Reported measurements

formula	unit-cell volume (experimental) [Å³]
FeTiO3 (ilmenite, R-3, hexagonal axes, 30 atoms per cell, natural terrestrial crystal, near stoichiometric, X-ray diffraction)	315.5
Rh2Y (C15 Cu2Mg type, Fd-3m, 24 atoms per cell)	415
Ba3CoRu2O9 (Cmcm, 60 atoms per cell, 2 K, neutron powder diffraction)	802.7
Cr2S3O12 (R-3, hexagonal axes, 102 atoms per cell, diffraction)	1254
Ir (Fm-3m, 4 atoms per cell, 303 K)	56.55
Cu6PbO8 (murdochite, Fm-3m, 60 atoms per cell)	781.2
C3H3O2N2 (P-1, Z = 4, 295 K, diffraction)	378.3
C13H6F4O4S (P212121, 112 atoms per cell, single crystal, 120 K, single-crystal X-ray diffraction)	1220
K3Al2As3O12 (Pna21, 80 atoms per cell, 100 K, diffraction)	1328
KTeF5 (Pbcm, 28 atoms per cell, diffraction)	487
C12H12Cl4N2Pt (P-1, Z = 1, 173 K, diffraction)	362
CsSb (P212121, 16 atoms per cell, diffraction)	738.5
Nb3Sb (A15, Pm-3n, Z = 2)	145.7
ErMg2 (MgZn2 type (C14), P63/mmc, 12 atoms per cell)	302.4
CeTaO4 (P21/c, Z = 4, diffraction)	320.6
BaYAgTe3 (Cmcm, Z = 4, diffraction)	754
CrCuSe2 (R3m, hexagonal axes, Z = 3, diffraction)	226.7
YAlO3 (Pnma, 20 atoms per cell)	203.5
GaH16C6NO (P21, 50 atoms per cell, 153 K, diffraction)	452.5
C10H6BBr (P21/c, 72 atoms per cell, 123 K, diffraction)	794.2
Sb2Te3 (tellurantimony, R-3m, hexagonal axes, Z = 3)	479.1
PdTe2 (Cd(OH)2 (C6) type, P-3m1, Z = 1, single crystal, X-ray diffraction)	72.32
FeAl (simple cubic, Pm-3m, Z = 1)	24.14
ScTc2 (MgZn2 type (C14), P63/mmc, 12 atoms per cell)	202.5